Computed values

r2SCAN predicts that ZrCrAl5 [P4/mmm] has a heat of formation of -0.27 eV/atom.
HSE06 gives a C_O center in melt-quenched amorphous Y0.4O0.6 (averaged over sites) (remark: this method failed its lab check; a learned potential made the glass) a charge-state transition level (-1/-2) referenced to the VBM of 3.62 eV, a charge-state transition level (-1/-2) under the CBM of 1.57 eV, a charge-state transition level (+2/0) referenced to the VBM of 3.20 eV, a charge-state transition level (+2/0) under the CBM of 2.00 eV, a charge-state transition level (+1/-1) referenced to the VBM of 3.47 eV and a charge-state transition level (+1/-1) under the CBM of 1.72 eV.
r2SCAN gives Ti2NbMo3 [Imma, orthorhombic] a per-atom electron population of the occupied Ti(3d) states of 2.8, a centre of gravity of the occupied Ti 3d states with respect to the Fermi energy of -1.40 eV, a per-atom electron population of the occupied Nb(4d) states of 4.3, a centre of gravity of the occupied Nb 4d states with respect to the Fermi energy of -2.12 eV, a per-atom electron population of the occupied Mo(4d) states of 5.4 and a centre of gravity of the occupied Mo 4d states with respect to the Fermi energy of -1.79 eV.
r²SCAN shifted to the HSE06 gap + spin-orbit coupling gives Ba4Bi2O [I4mm] an index of refraction at 589 nm for light polarized perpendicular to the c-axis of 3.39 and a refractive index along the c axis at 589 nm of 3.76.
r2SCAN gives SrHf(AsO4)2 [P-3, trigonal] an E(VB) − E(VB−1) of 0.26 eV.
r2SCAN predicts that the (110) surface of MgF2 [Pbcn] (ending in F over Mg, from the bulk band edges) has a surface electron affinity (EA) of 1.47 eV.
r2SCAN predicts that Ti4Rh5Zn [P4/mmm] has a calculated energy gap of 0.00 eV.
r2SCAN gives Ba2MgPtO6 [Fm-3m] a stiffness matrix element C11 of 219 GPa, a stiffness matrix element C12 of 88.6 GPa and a stiffness matrix element C44 of 84.6 GPa.
r2SCAN predicts that Mg2Pd5As2 [P4/mmm] has a NN As–As separation of 2.37 Å, a nearest-neighbour bond length d(Pd–As) of 2.41 Å, a nearest-neighbour bond length d(Mg–Pd) of 2.81 Å and a NN Pd–Pd separation of 2.81 Å.
r²SCAN+U+rVV10 gives MoCl3 [P-31c, trigonal] (at T = 300 K) a cubic anharmonicity of the forces at classical thermal amplitudes as a percentage of the harmonic term of 18 and a 100 × τ_4ph⁻¹/τ_total⁻¹ for heat-carrying modes of 12.
r²SCAN+rVV10 gives ScTiSbO6 [P321] a ρ_calc of 5.25 g cm⁻³ and a cohesive energy (E_coh) of 6.03 eV/atom.
GFN1-xTB (tight binding) gives ordered Ge1.5Si3.5C [Cm, monoclinic] a DOS within ~0.4 eV of E_F of 0.083 states/eV per atom.
r2SCAN gives SrAuSn [Pnma, orthorhombic] an optical absorption per unit volume of a small spherical particle in water between 400 and 700 nm of 15 μm²/μm³ and an optical absorption per unit volume of a small spherical particle in water between 700 and 1350 nm of 6.2 μm²/μm³.
HSE06 gives the C_As–Te_As complex in CuAu-I ordered In0.5Ga0.5As [P-4m2, tetragonal] (modeled as an ordered alloy) (remark: shallow levels aren't counted) a most favorable charge state for all E_F from VBM to CBM of 0 e.
r²SCAN+rVV10 predicts that HgGeTe [P3m1, trigonal] has a heat of formation of 0.02 eV/atom.
PET-OMAD-S (machine-learned potential) gives Na3TaS2Se2 [Fmm2, orthorhombic] a lowest zone-center optical phonon frequency (negative if imaginary) of 54.48 cm-1.
PET-OMAD-S (machine-learned potential) predicts that AgAl [Pmmn] has an average volume per atom of 16.1 Å³ per atom. In experiments on AgAl (R-3m), the volume is 17.18 Å³/atom (diffraction).
r2SCAN gives CaAu2 [Imma, orthorhombic] an optical absorption per unit volume of a small spherical particle in water between 400 and 700 nm of 25 μm²/μm³ and an optical absorption per unit volume of a small spherical particle in water between 700 and 1350 nm of 11 μm²/μm³.
r2SCAN predicts that Y11Pd4Zn9 [Cmmm, orthorhombic] has a N(E_F) of 0.70 per eV per atom.
r²SCAN+U gives Ce3HfO7 [Cmcm, orthorhombic] an average net Bader charge per Ce atom of 2.26 e, an average net Bader charge per Hf atom of 2.70 e and an average net Bader charge per O atom of -1.36 e.
r²SCAN+rVV10 gives C15H12N2O2 [P-1, triclinic] a heat of formation of -0.13 eV/atom.
r2SCAN predicts that La3Co2TlSn6 [Cmmm, orthorhombic] has an average volume per atom of 24.9 Å³ per atom.
r²SCAN+rVV10 gives K2Tl3InBr6 [C2/m] a distance to the convex hull of 31 meV per atom, a cohesive energy (E_coh) of 2.93 eV/atom, a ρ_calc of 5.01 g cm⁻³ and a heat of formation with spin-orbit effects included of -1.185 eV/atom.
HSE06 + spin-orbit coupling gives CuPtRhS4 [Imma, orthorhombic] a carrier concentration n = p in the undoped material at 900 K of 1.7e+17 per cm³.
SCAN+rVV10 predicts that trigonal Se (+4.5% [11-20]/[0001] shear strain) (remark: doubtful: it relaxed to a cell whose proportions differ from the given one's by over 8%) has an onset energy of strong light absorption (abs. coeff. 10/μm) of 1.621 eV, a R(589 nm) of 34.87 %, a refractive index at 589 nm of 3.778, an extinction coefficient κ (λ = 589 nm) of 0.609, a refractive index at 193 nm of 1.646 and an extinction coefficient κ (λ = 193 nm) of 1.278. As measured, unstrained Se (P3121) has a refractive index of 3 (at 589 nm, in the basal plane, 298 K).
r²SCAN+rVV10 predicts that C22H24N2NiO8 [P-1, triclinic] has a N atomic magnetic moment μ(N) of 0.04 μB and a Ni atomic magnetic moment μ(Ni) of 1.67 μB.
r2SCAN predicts that Ca2MgWN4 [Pmn21, orthorhombic] has a cohesive energy per atom with spin-orbit coupling (SOC) of 5.25 eV/atom.
r2SCAN predicts that Rh2PdAlSi2 [P212121, orthorhombic] has a ρ_calc of 8.16 g cm⁻³, a cohesive energy (E_coh) of 5.48 eV/atom and an electronic DOS g(E_F) of 0.17 per eV per atom.
r²SCAN with HSE06 band edges predicts that a V_Ge center in ordered Sn0.5Ge0.5O2 [Cmmm, orthorhombic] (at the allowed chemical potentials that minimize its formation energy) has a formation energy (charge +2, Fermi level at VBM) of 6.18 eV, a formation energy (charge 0, Fermi level at VBM) of 8.06 eV, a formation energy (charge -3, Fermi level at VBM) of 13.84 eV and a formation energy (charge -4, Fermi level at VBM) of 16.36 eV.
LDA gives stannite Cu2CdGeS4 (remark: doubtful: it includes the strain energy of another functional's geometry) a heat of formation of -0.51 eV/atom.
r2SCAN predicts that the 99Ru Mössbauer spectrum of TiMnRuGa [F-43m, cubic] has an EFG asymmetry parameter η at the Ru site of 0.00.
r2SCAN gives La6MgNi2 [Immm, orthorhombic] an average net Bader charge per La atom of 0.64 e, an average net Bader charge per Mg atom of -0.53 e and an average net Bader charge per Ni atom of -1.64 e.